Simulation summary

| Compound | Space group | Case | measured | Theory | Remark | Result |
|---|---|---|---|---|---|---|
| Mg4InBi | #123 | - | - | r²SCAN | - | modulus of elasticity in shear 28.1 GPa; modulus of elasticity in tension 68.4 GPa; negative ratio of transverse to axial strain 0.22; density 4.35 g/cm^3; bulk modulus 40.3 GPa; A^U 0.06 |
| Mn2ZnN | #63 | - | - | r²SCAN | - | average atomic basin volume of manganese from Bader analysis 10.7 Å3; average atomic basin volume of zinc from Bader analysis 15.9 Å3; average atomic basin volume of nitrogen from Bader analysis 9.8 Å3 |
| ScAgZn2 | Fm-3m | neutral Ag vacancy, 32-atom cell | - | GGA-PBEsol | - | mean density of states in a window of roughly ±0.4 eV centred on EF 0.432 states/eV per atom |
| Tl3(SeH)4 | #2 | - | - | r2SCAN+rVV10 | - | atomic volume 23 Å^3/atom |
| wurtzite GaN | - | Mg diffusing interstitially, 2+ charge state | - | HSE | this method missed its lab check | activation energy for 3D migration 2.13 eV |
| SrCoRuO5 | #15 | - | - | r2SCAN+U | - | atomic volume 13 Å^3/atom |
| SnS | #36 | conduction electrons | - | HSE06+SOC | - | (S²σ/τ)_max at T = 300 K 15 ×10¹⁰ W/(m K² s); (S²σ/τ)_max at T = 600 K 54 ×10¹⁰ W/(m K² s); (S²σ/τ)_max at T = 900 K 100 ×10¹⁰ W/(m K² s) |
| Sr2CaPd4Sn3 | #115 | - | - | r²SCAN | - | volume-normalized absorption cross section of a small nanosphere in water (400–700 nm) 28 μm²/μm³; volume-normalized absorption cross section of a small nanosphere in water (700–1350 nm) 7.9 μm²/μm³ |
| MnSi2 | #139 | - | - | r²SCAN | - | compression modulus 175 GPa |
| LaZn2Si2 | #129 | - | - | r²SCAN | - | stiffness coefficient c11 123 GPa; stiffness coefficient c12 58.1 GPa; stiffness coefficient c13 64.6 GPa; stiffness coefficient c33 149 GPa; stiffness coefficient c44 53.6 GPa; stiffness coefficient c66 40.8 GPa |
| YNiGe3 | Cmmm | - | - | r2SCANh | - | formation energy -0.6 eV per atom |
| La8In2Al | #12 | - | - | r²SCAN | - | electronic density of states at the Fermi level N(EF) 0.95 per eV per atom |
| Fr2NaTlCl6 | Fm-3m | - | - | r2SCAN+rVV10 | - | convex hull distance ΔE_hull 0.0 meV atom⁻¹; density 4.89 g/cm^3; SOC-corrected formation energy -1.800 eV per atom |
| Tl2Pb2NpO6 | #12 | - | - | r2SCAN shifted to the HSE06 gap | - | refractive index n (λ → ∞) 2.29; electronic part of the relative permittivity (εel) 5.24; index of refraction at 589 nm 2.41; long-wavelength birefringence 0.126; birefringence (λ = 589 nm) 0.148; Vd 14 |
| BeAg2TiS4 | #121 | - | - | GGA-PBEsol | doubtful | direction-averaged optical dielectric constant 9.103; orientationally averaged refractive index in the long-wavelength limit 3.017 |
| Co2MnGe | P4/mmm | - | - | r²SCAN | - | compression modulus 208 GPa |
| maldonite (Au2Bi) | - | - | - | r²SCAN | - | gold 5d density of states at the Fermi energy per eV per gold atom 0.037; bismuth 6s density of states at the Fermi energy per eV per bismuth atom 0.017; bismuth 6p density of states at the Fermi energy per eV per bismuth atom 0.37 |
| VNb6Au | #38 | - | - | PET-MAD-S 1.6 (machine-learned potential) | - | compression modulus 145 GPa |
| CsDyGeBr6 | #149 | - | - | r2SCAN+rVV10 | - | effective mass of holes in the a–b plane 16 mₑ; c-axis hole mass mh,c 43 mₑ |
| Nb2RuGa3 | #194 | - | - | r²SCAN | - | plasma frequency 3.25 eV; r.m.s. Fermi speed 2.97 ×10⁵ m/s; figure of merit ρ0λ 15.7 ×10⁻¹⁶ Ω m²; smallest principal plasma frequency 3.14 eV; plasma frequency along the direction where it is highest 3.46 eV; resistivity–mean free path product along the best axis 14.6 ×10⁻¹⁶ Ω m² |
| BeP2 | P41212 | - | - | r2SCAN+SOC | - | thermopower of the undoped material at 900 K assuming DOS-proportional scattering -167 μV K⁻¹ |
| In3AlSb4 | #215 | - | - | G0W0@r2SCAN | - | onset energy of fast electron-initiated impact ionization (G0W0) 4.57 eV; calculated Eg (G0W0, as used in the ionization rates) 0.81 eV; hole energy at the onset of rapid impact ionization from G₀W₀ 3.7 eV; G0W0 electron lifetime at 15 eV above the CBM 0.45 fs |
| SrCu4As2 | #166 | - | volume 17.08 Å³/atom (diffraction) | HSE12s | - | atomic volume 17 Å^3/atom |
| GaAl2N3 | #44 | - | GaAl2N3 (alloy, P63mc): band gap 4.87 eV (film, optical transmittance and reflectance) | HSE | - | calculated minimum direct band gap 4.606 eV |
| GaAlCrF6 | C2 | - | - | r2SCAN+U and HSE06 | - | stiffness coefficient c11 67.7 GPa; stiffness coefficient c12 41.4 GPa; stiffness coefficient c13 20.0 GPa; stiffness coefficient c22 78.5 GPa; stiffness coefficient c23 19.0 GPa; stiffness coefficient c33 29.6 GPa |
| thiogallate-type CdAl2Se4 | - | - | - | r2SCAN and r2SCAN+rVV10 | signs depend on the cell's orientation | r41 (electronic contribution) 1.99 pm/V; r63 (electronic contribution) 1.95 pm/V; r51 (electronic contribution) 0.43 pm/V; r13 (electronic contribution) 0.42 pm/V |
| NaMnAm3Ti3O12 | #1 | - | - | r2SCAN+U | - | Bader partial charge averaged over Na sites 0.89 e; Bader partial charge averaged over Mn sites 1.57 e; Bader partial charge averaged over Am sites 2.09 e; Bader partial charge averaged over Ti sites 2.35 e; Bader partial charge averaged over O sites -1.31 e |
| rhombohedral SrNiF6(11-20) covered by trigonal Te(10-10) | - | - | - | r2SCAN+rVV10 | - | W_sep 0.49 J/m2; shortest interatomic distance across the interface 2.70 angstrom; interface dipole barrier -2.67 eV |
| BeCdSi2As4 | I-4 | - | - | HSE06+SOC | - | intrinsic carrier conc. (T = 900 K) 2.4e+15 cm⁻³ |
| melt-quenched amorphous (SiO2)0.85(MgO)0.15 | - | - | - | r2SCAN+rVV10 | a learned potential made the glass; this method failed its lab check; its conductivities tend to be low | Allen-Feldman thermal conductivity at 600 K 1.12 W/(m K) |
| Rb2HgF5 | #15 | - | - | r²SCAN | - | convex hull distance ΔE_hull 0.0 meV atom⁻¹; atomisation energy per atom 2.97 eV per atom; density 4.74 g/cm^3; SOC-corrected formation energy -2.186 eV per atom |
| BiSbS3 | Pnma | neutral S vacancy, site 4c at 0.38 0.25 0.56, S-rich | - | r2SCAN+rVV10 | - | E_f 1.8 eV |